Calculated properties

In experiments on PtS2 (P-3m1), the highest zone-centre phonon is 343 cm⁻¹ (film, Raman). HSE06+D3 gives 1T-platinum disulfide (P-3m1, trigonal) (under +3.38% shear between [1-100] and [0001]) (remark: without LO-TO splitting) a top zone-centre optical mode of 353 cm-1.
GGA-PBEsol gives trigonal intermetallic Co2NiPd3 (P3m1, trigonal) (fixed Co2NiCu3 cell) (remark: doubtful) a MAE (positive for easy axis) of 0.116 meV/atom and a MAE density (easy axis if positive) of 1.713 MJ/m³.